DFT results

tetragonal Sr3Nd2Al2O9 [#139] | DFT-HSE06 (remark: 4f levels left out) | calculated E_g: 4.17 eV
orthorhombic Mg2ZnWN4 [#31] | DFT-PBEsol | calculated E_g: 3.12 eV
β-AgI [P63mc], at 4 GPa | PBE0 | calculated E_g: 2.71 eV; vs observed: AgI (wurtzite, P63mc) at ambient pressure: band gap = 2.8 eV (300 K)
cubic SrB6 [#221] | DFT-PBE | calculated E_g: 0.00 eV; vs observed: band gap = 1.0 eV (cubic hexaboride (CaB6 type), 20 K, ARPES)
monoclinic Rb4Na2Pd3H6 [#12] | DFT-HSE06 | calculated E_g: 0.92 eV
post-aragonite BaCO3 | DFT-HSE06 | calculated E_g: 6.50 eV
tetragonal LaRh2Si2 [#139] | DFT-r2SCAN | calculated E_g: 0.00 eV
tetragonal CaHgCl4 [#88] | G0W0 with spin-orbit coupling | calculated E_g: 4.95 eV
MnPtIn [P63/mmc] | AM05 | calculated E_g: 0.00 eV
cubic BAs [#216], under uniaxial strain of +3.6% in the [111] direction | DFT (LDA) | calculated E_g: 0.97 eV; vs observed: unstrained BAs (zincblende, F-43m): band gap = 1.83 eV (single crystal, UV-Vis transmission)
rhodochrosite (MnCO3) | r2SCAN+U+rVV10 | calculated E_g: 4.24 eV
β-Li3N | DFT-PBE | calculated E_g: 1.26 eV; vs observed: Li3N (P6/mmm): band gap = 2.2 eV (300 K)
monoclinic PbHgF8 [#12] | DFT-HSE06 | calculated E_g: 1.98 eV
zinc-blende InP, [111] axis strained by -1.5%, remaining dimensions unchanged | DFT-HSE06 | calculated E_g: 1.34 eV; vs observed: unstrained InP (zinc blende, F-43m): band gap = 1.34 eV (300 K)
cubic CaIrAs [#198] | r2SCAN+rVV10 | calculated E_g: 0.00 eV
monoclinic RbLuSn2O6 [#12] | DFT-r2SCAN | calculated E_g: 2.94 eV
monoclinic Cs2Zn3N2S [#9] | DFT-r2SCAN | calculated E_g: 0.44 eV
cubic NbOsSn [#216] | DFT-r2SCAN | calculated E_g: 0.00 eV
Cs2PbSn [Cmm2] | DFT-HSE06 | calculated E_g: 0.74 eV
monoclinic PtAl2Br8 [#12] | DFT-HSE06 | calculated E_g: 3.26 eV
orthorhombic BaAu2Te2 [#62] | r2SCAN+rVV10 | calculated E_g: 0.50 eV
hexagonal La3MoSb5 [#193], spin-paired calculation | r2SCAN+rVV10 | calculated E_g: 0.00 eV
cubic Hg4B6O13 [#217] | DD-r2SCANH with spin-orbit coupling | calculated E_g: 3.72 eV
monoclinic Cs2GaIBr6 [#15] | DFT-HSE06 | calculated E_g: 3.56 eV